DFT results

NaBa2O6I (Fm-3m) was studied in LDA, where its cell volume per atom equals 14.0 A^3/atom. C4TiW2Zr (P2/m, monoclinic) was studied in r2SCAN, where its cell volume per atom equals 10.9 A^3/atom. HfMnPtRh (I-4m2, tetragonal) was studied in r2SCAN, where its cell volume per atom equals 16.2 A^3/atom. Hf2N (Pnnm, orthorhombic) (non-spin-polarized) was studied in r²SCAN+rVV10, where its cell volume per atom equals 15.2 A^3/atom. Within r2SCAN, AlO4Sb (Cmmm, orthorhombic) is found to have a cell volume per atom of 10.2 A^3/atom. GeO4Ti (Cmmm, orthorhombic) was studied in PET-OMat-S (machine-learned potential), where its cell volume per atom equals 10.3 A^3/atom. Ni5Pt3 (R-3m) was studied in r2SCAN, where its cell volume per atom equals 12.6 A^3/atom. Pt5SnZn2 (I4/mmm, tetragonal) was studied in r2SCAN, where its cell volume per atom equals 15.3 A^3/atom. Ac2FNTe (I-4m2, tetragonal) was studied in r²SCAN+rVV10, where its cell volume per atom equals 24.7 A^3/atom. Within r²SCAN+rVV10, Br8Cs4KTl3 (R-3m, rhombohedral) is found to have a cell volume per atom of 41.0 A^3/atom. Within r2SCAN, C8CuHf4Ta3 (R-3m, rhombohedral) (non-spin-polarized) is found to have a cell volume per atom of 11.7 A^3/atom. C10H10Cl2N2Pd (C2/m, monoclinic) was studied in r²SCAN+rVV10, where its cell volume per atom equals 11.3 A^3/atom. β-SeSn (Cmcm, orthorhombic) (at p = 2 GPa) was studied in rVV10, where its cell volume per atom equals 26.8 A^3/atom. Measurements on SeSn (Fm-3m) at ambient pressure find a volume of 27.27 Å³/atom (diffraction). SrCuFe2F8 (Cmmm) was studied in PBEsol, where its cell volume per atom equals 13.5 A^3/atom. Cl4NaSc (C2/c, monoclinic) was studied in r²SCAN+rVV10, where its cell volume per atom equals 25.2 A^3/atom. Measurements on Cl4NaSc (Pbcn) find a volume of 25.52 Å³/atom (diffraction). V5Se8 (C2/m) was studied in revTPSS, where its cell volume per atom equals 18.7 A^3/atom.